compound	symmetry	theory	remark	result	experimental value
Zr2FePtBi2	I-42d	r2SCAN	-	ω_max 272 1/cm; highest LO phonon frequency at Γ 268 1/cm; average phonon frequency ⟨ω⟩ 148 1/cm; Debye temperature ΘD based on the mean phonon frequency ⟨ω⟩ 284 K; widest gap in the phonon density of states 0 1/cm; zero-point energy 27.5 meV/atom	-
ZnAl2Se2S2	C2	r2SCAN	-	ω_max 469 1/cm; highest LO phonon frequency at Γ 469 1/cm; average phonon frequency ⟨ω⟩ 231 1/cm; Debye temperature ΘD based on the mean phonon frequency ⟨ω⟩ 444 K; widest gap in the phonon density of states 28 1/cm; zero-point energy 43.0 meV/atom	-
α-Li3Sb	-	r2SCAN	-	ω_max 443 1/cm; average phonon frequency ⟨ω⟩ 235 1/cm; Debye temperature ΘD based on the mean phonon frequency ⟨ω⟩ 452 K; widest gap in the phonon density of states 27 1/cm; zero-point energy 43.8 meV/atom; mass-specific isochoric heat capacity at 298 K 0.617 J/(g K)	-
FePt3O8	P6_3mc	r2SCAN	may be too low, without LO-TO splitting	ω_max 633 1/cm	-
Sr3BiO3Cl3	Pnma	r2SCAN	-	ω_max 622 1/cm; highest LO phonon frequency at Γ 622 1/cm; average phonon frequency ⟨ω⟩ 206 1/cm; Debye temperature ΘD based on the mean phonon frequency ⟨ω⟩ 395 K; widest gap in the phonon density of states 85 1/cm; zero-point energy 38.3 meV/atom	-
B2 ZrCo	Pm-3m	r2SCAN	-	ω_max 239 1/cm; average phonon frequency ⟨ω⟩ 162 1/cm; Debye temperature ΘD based on the mean phonon frequency ⟨ω⟩ 311 K; widest gap in the phonon density of states 0 1/cm; zero-point energy 30.1 meV/atom; mass-specific isochoric heat capacity at 298 K 0.315 J/(g K)	Debye temperature 347 K (polycrystal, from elastic constants, from ultrasonic elastic moduli at 3 K)
NH4Fe(HCO2)Cl2	C2/c	r²SCAN+U+rVV10	has imaginary modes	ω_max 3413 1/cm; highest LO phonon frequency at Γ 3413 1/cm	-
LiSi2B	P4_2/nmc	r2SCAN	-	ω_max 705 1/cm; average phonon frequency ⟨ω⟩ 395 1/cm; Debye temperature ΘD based on the mean phonon frequency ⟨ω⟩ 758 K; widest gap in the phonon density of states 129 1/cm; zero-point energy 73.5 meV/atom; mass-specific isochoric heat capacity at 298 K 0.993 J/(g K)	-